Simulation summary

Formula, Space group, Case, measured, Functional, Remark, Result
trigonal SiTe₂(01-11) on an orthorhombic GdAlO₃(100) substrate, -, -, -, r²SCAN+rVV10, this method failed a lab check: work of separation, work of separation 0.852 J/m²
rhombohedral Na₄PaNp₃N₈, "R-3m, rhombohedral", -, -, r2SCAN meta-GGA, -, volume 15.0 Å³ per atom
tetragonal LaAuZnGe₂, "I-4m2, tetragonal", -, -, r2SCAN meta-GGA, -, "electrons per atom (filled shells, Zn 3d) 10; band centre from the Fermi level (filled shells, Zn 3d) -8.19 eV; electrons per atom (filled shells, Ge 4s) 1.5; band centre from the Fermi level (filled shells, Ge 4s) -9.46 eV; electrons per atom (filled shells, Ge 4p) 3.2; band centre from the Fermi level (filled shells, Ge 4p) -3.86 eV"
CsIrNbO6, Imma, -, -, r2SCAN meta-GGA, -, distance to the next valence band of its spin 0.01 eV
monoclinic NiSnTe₄, "P2/m, monoclinic", -, -, r²SCAN+rVV10, -, absorption of a small sphere in water (400 to 700 nm) 19 μm²/μm³; absorption of a small sphere in water (700 to 1350 nm) 3.8 μm²/μm³
cubic TiZrMoIr, "F-43m, cubic", -, -, PET-OMat-S (machine-learned potential), -, shear modulus (Hill average) 74.61 GPa; Young's modulus (Hill average) 198.0 GPa; elastic constant C11 318.6 GPa; elastic constant C12 126.5 GPa; elastic constant C44 62.94 GPa; Poisson's ratio (Hill average) 0.327
monoclinic MgCd₃SeSTe₂, "Pm, monoclinic", -, -, r²SCAN+D4, -, electron effective mass 0.14 electron masses
cubic Li(110) on a cubic LuPd(110) substrate, -, -, -, r²SCAN+rVV10, -, work of separation 1.65 J/m²; shortest distance across 2.81 Å; contact potential -0.148 eV
rock-salt CsF, Fm-3m, on the r2SCAN structure, band gap 9.8 eV (NaCl structure), r²SCAN0, -, calculated band gap 8.41 eV
kesterite Ag₂ZnSnS₄, -, antimony-for-tin substitution, -, r²SCAN with HSE06 band edges, -, transition level above valence band (+1/0) 1.02 eV; transition level below conduction band (+1/0) 0.61 eV; transition level above valence band (0/-1) 1.46 eV; transition level below conduction band (0/-1) 0.17 eV
orthorhombic Fe₇NiAuB₈(001) surface, "Pmmn, orthorhombic", slab: large, -, r2SCAN meta-GGA, -, adsorption energy of F by r2SCAN 0.29 eV
trigonal RbTlSrCl₆, "P-31c, trigonal", -, -, r²SCAN+rVV10, -, field gradient Vzz (Sr) 2.49 ×10²¹ V/m²; field gradient's asymmetry (Sr) 0.00; quadrupole coupling size (Sr) 18.4 MHz; highest NQR line (Sr) 3.06 MHz; field gradient Vzz (Cl) 12.6 ×10²¹ V/m²; field gradient's asymmetry (Cl) 0.27
P-62m TaN(10-11) on Pm-3m YZn(110), -, -, -, r²SCAN+rVV10, -, work of separation 3.13 J/m²; shortest distance across 2.07 Å; contact potential 0.348 eV
triclinic C₂₀H₁₄O₁₀Zn, "P-1, triclinic", -, -, r²SCAN+rVV10, -, mean Bader charge (Zn) 1.46 e; mean Bader charge (H) 0.26 e; mean Bader charge (C) 0.37 e; mean Bader charge (O) -1.24 e
tetragonal Co₄Ni₃Ga, "I4/mmm, tetragonal", -1% equibiaxial strain in (001), -, r2SCAN meta-GGA, -, magnetic moment 1.09 μB per atom
tetragonal SrZnAsF, "P4/nmm, tetragonal", oxygen-for-arsenic substitution, -, HSE06 hybrid DFT, further charges may be stable, transition level above valence band (+1/-1) 1.08 eV; transition level below conduction band (+1/-1) 0.42 eV
orthorhombic FeF₂, "Pbcn, orthorhombic", -, FeF2 (P42/mnm): bulk modulus 100 GPa, r²SCAN+U, -, gap slope with pressure 7.9 meV/GPa; calculated gap slope with log volume -0.79 eV; calculated least direct gap slope with log volume -0.79 eV; log moment slope with log volume 0.05; hydrostatic bulk modulus 100 GPa
CuGa2 on AlN(0001), -, -, -, r2SCAN meta-GGA, -, interface energy 1.38 J/m²
CaIr–a-ZrO₂ interface, -, -, -, r²SCAN with HSE06 band edges, a learned potential made the glass; doubtful, hole barrier 4.314 eV
D022 TaAl₃, "I4/mmm, tetragonal", hole carriers, -, r²SCAN+SOC, "The undoped crystal's own electrons and holes change the coefficient by 10 μV/K or more up to 10²¹ per cm³ at 300 K, up to 10²¹ at 600 K and up to 10²¹ at 900 K, and the second set's often at heavier doping and lower temperature too. Those values, of which some even have their sign reversed, hang on the overlap, and on giving electrons and holes the same relaxation time. HSE06 gives these bands no gap", Seebeck coefficient at 900 K (doping 1e+18 per cm³) -7 μV/K; Seebeck coefficient at 900 K (doping 1e+19 per cm³) -6 μV/K; Seebeck coefficient at 900 K (doping 1e+20 per cm³) -1 μV/K; Seebeck coefficient at 900 K (doping 1e+21 per cm³) 41 μV/K
AgHg2PO4, Pbam, (100) surface, -, r2SCAN meta-GGA, -, surface energy 0.56 J/m²
P4/mmm FePt(101) on Pm-3m MgAg(111), -, -, -, r²SCAN+rVV10, -, work of separation 2.59 J/m²; shortest distance across 2.66 Å; contact potential 0.87 eV
rhombohedral MgIn₂N₂, "R-3m, rhombohedral", fluorine interstitial, -, "the study of a defect (r²SCAN, against HSE06's band edges)", -, "defect's formation energy in mid-gap, under the growth that favours it 2.18 eV; interstitial's formation energy in mid-gap, from its element -2.91 eV"
R-3c Al2O3(01-12) on Pca21 HfO2(110), -, -, -, r²SCAN+rVV10 with HSE06 band edges, -, valence offset (film less substrate) -0.386 eV; conduction offset (film less substrate) 1.77 eV
monoclinic MoWO₄Cl₄, "Pm, monoclinic", -, -, HSE06 hybrid DFT, -, calculated band gap 3.24 eV
rhombohedral AuNbSbTe₄, "R3m, rhombohedral", -, -, r²SCAN+rVV10, -, volume 28.0 Å³ per atom
orthorhombic Sn₃SbF₉, "Pbcm, orthorhombic", -, -, r2SCAN meta-GGA, -, mean on site force constant (Sn) 164 N/m; mean on site force constant (Sb) 311 N/m; mean on site force constant (F) 86 N/m
Ni2In-type CaH₂, -, electron transport, -, HSE06+SOC, -, Seebeck coefficient at 600 K (doping 1e+18 per cm³) -610 μV/K; Seebeck coefficient at 600 K (doping 1e+19 per cm³) -413 μV/K; Seebeck coefficient at 600 K (doping 1e+20 per cm³) -222 μV/K; Seebeck coefficient at 600 K (doping 1e+21 per cm³) -74 μV/K
hexagonal LaHg₂(10-11) surface, "P6/mmm, hexagonal", -, -, r2SCAN meta-GGA, -, surface energy 0.73 J/m²
hexagonal Rb₂Ag₂SeTe, "P-6m2, hexagonal", -, -, SCAN+rVV10, -, volume 31.2 Å³ per atom
rutile GeO₂, "P4₂/mnm, tetragonal", complex of a germanium monovacancy and a silicon-for-germanium substitution, -, HSE06 hybrid DFT, Si_Ge–v_Ge(+2) can rearrange into a lower defect; Si_Ge–v_Ge can rearrange into a lower defect; another spin is within 0.1 eV, net spin moment (charge +2) 6 μB
hawleyite (CdS), -, -, -, optB86b-vdW, -, elastic constant C33 70.2 GPa; elastic constant C44 23.6 GPa; elastic constant C66 23.6 GPa